- NaSrAg2Te4 (sodium strontium silver telluride) (I4mm): r2SCAN+rVV10 plasma frequency 4.53 eV, rms Fermi velocity 9.38 ×10⁵ m/s, resistivity times mean free path 32.8 ×10⁻¹⁶ Ω m², lowest plasma frequency 0.17 eV, highest plasma frequency 5.54 eV, resistivity times mean free path along best axis 21.9 ×10⁻¹⁶ Ω m²
- Ba2IrSi (R3m): r2SCAN+rVV10 plasma frequency 3.03 eV, rms Fermi velocity 3.82 ×10⁵ m/s, resistivity times mean free path 22.2 ×10⁻¹⁶ Ω m², lowest plasma frequency 1.12 eV, highest plasma frequency 3.62 eV, resistivity times mean free path along best axis 15.6 ×10⁻¹⁶ Ω m²
- TbRh4B4 (terbium rhodium boride) (P42/nmc): DFT (r2SCAN) plasma frequency 3.73 eV, rms Fermi velocity 3.57 ×10⁵ m/s, resistivity times mean free path 13.8 ×10⁻¹⁶ Ω m², lowest plasma frequency 3.09 eV, highest plasma frequency 4.01 eV, resistivity times mean free path along best axis 12.5 ×10⁻¹⁶ Ω m²
- YPd15Sb4 (yttrium palladium antimonide) (P4/mmm): DFT (r2SCAN) plasma frequency 3.06 eV, rms Fermi velocity 3.33 ×10⁵ m/s, resistivity times mean free path 19.6 ×10⁻¹⁶ Ω m², lowest plasma frequency 1.68 eV, highest plasma frequency 3.56 eV, resistivity times mean free path along best axis 14.7 ×10⁻¹⁶ Ω m²
- Mo2RuAl (Immm): DFT (r2SCAN) plasma frequency 5.67 eV, rms Fermi velocity 6.32 ×10⁵ m/s, resistivity times mean free path 10.3 ×10⁻¹⁶ Ω m², lowest plasma frequency 4.02 eV, highest plasma frequency 6.44 eV, resistivity times mean free path along best axis 8.33 ×10⁻¹⁶ Ω m²
- CmRhIr (Imma): DFT (r2SCAN) plasma frequency 3.16 eV, rms Fermi velocity 3.82 ×10⁵ m/s, resistivity times mean free path 20.7 ×10⁻¹⁶ Ω m², lowest plasma frequency 3.09 eV, highest plasma frequency 3.27 eV, resistivity times mean free path along best axis 19.6 ×10⁻¹⁶ Ω m²
- intermetallic Y3Co2Cu (P4/mmm): DFT (r2SCAN) plasma frequency 3.21 eV, rms Fermi velocity 3.92 ×10⁵ m/s, resistivity times mean free path 19.9 ×10⁻¹⁶ Ω m², lowest plasma frequency 2.25 eV, highest plasma frequency 3.60 eV, resistivity times mean free path along best axis 15.9 ×10⁻¹⁶ Ω m²
- intermetallic Mg5Rh4Bi (P4/mmm): DFT (r2SCAN) plasma frequency 6.30 eV, rms Fermi velocity 8.19 ×10⁵ m/s, resistivity times mean free path 11.0 ×10⁻¹⁶ Ω m², lowest plasma frequency 4.42 eV, highest plasma frequency 7.06 eV, resistivity times mean free path along best axis 9.00 ×10⁻¹⁶ Ω m²
- hcp Ni (P63/mmc): DFT (r2SCAN) plasma frequency 7.21 eV, rms Fermi velocity 3.70 ×10⁵ m/s, resistivity times mean free path 4.73 ×10⁻¹⁶ Ω m², lowest plasma frequency 7.05 eV, highest plasma frequency 7.29 eV, resistivity times mean free path along best axis 4.37 ×10⁻¹⁶ Ω m²; vs measured: Ni (Fm-3m): plasma energy = 4.88 eV (Drude fit by eye to infrared optical constants), product of resistivity and mean free path = 18.3 10⁻¹⁶ Ω m² (film, 295 K, by Fuchs' model, Fuchs-Sondheimer fit of resistivity against thickness)
- SrAuZnSn2 (I-4m2): DFT (r2SCAN) plasma frequency 4.74 eV, rms Fermi velocity 9.41 ×10⁵ m/s, resistivity times mean free path 21.6 ×10⁻¹⁶ Ω m², lowest plasma frequency 3.99 eV, highest plasma frequency 5.07 eV, resistivity times mean free path along best axis 19.5 ×10⁻¹⁶ Ω m²
- Ni3PtSi4 (nickel platinum silicide) (P21/m): DFT (r2SCAN) plasma frequency 4.56 eV, rms Fermi velocity 6.16 ×10⁵ m/s, resistivity times mean free path 15.3 ×10⁻¹⁶ Ω m², lowest plasma frequency 3.65 eV, highest plasma frequency 5.05 eV, resistivity times mean free path along best axis 12.0 ×10⁻¹⁶ Ω m²
- intermetallic Ba3Ag4Al4 (I-43m): DFT (r2SCAN) plasma frequency 2.36 eV, rms Fermi velocity 2.42 ×10⁵ m/s, resistivity times mean free path 25.8 ×10⁻¹⁶ Ω m², spin polarisation of current 17 %
- intermetallic Sr4AgAu2 (Cm): DFT (r2SCAN) plasma frequency 2.41 eV, rms Fermi velocity 3.42 ×10⁵ m/s, resistivity times mean free path 31.3 ×10⁻¹⁶ Ω m², lowest plasma frequency 2.19 eV, highest plasma frequency 2.68 eV, resistivity times mean free path along best axis 26.4 ×10⁻¹⁶ Ω m²
- ZrAs2Se (P4mm): r2SCAN+rVV10 plasma frequency 4.40 eV, rms Fermi velocity 10.6 ×10⁵ m/s, resistivity times mean free path 29.4 ×10⁻¹⁶ Ω m², lowest plasma frequency 0.38 eV, highest plasma frequency 5.38 eV, resistivity times mean free path along best axis 19.7 ×10⁻¹⁶ Ω m²
- o-ZrRuP: DFT (r2SCAN) plasma frequency 2.92 eV, rms Fermi velocity 2.88 ×10⁵ m/s, resistivity times mean free path 17.6 ×10⁻¹⁶ Ω m², lowest plasma frequency 2.59 eV, highest plasma frequency 3.35 eV, resistivity times mean free path along best axis 14.4 ×10⁻¹⁶ Ω m²
- intermetallic Nb6PdAu (Cmmm): DFT (r2SCAN) plasma frequency 4.66 eV, rms Fermi velocity 4.14 ×10⁵ m/s, resistivity times mean free path 10.3 ×10⁻¹⁶ Ω m², lowest plasma frequency 4.55 eV, highest plasma frequency 4.73 eV, resistivity times mean free path along best axis 10.1 ×10⁻¹⁶ Ω m²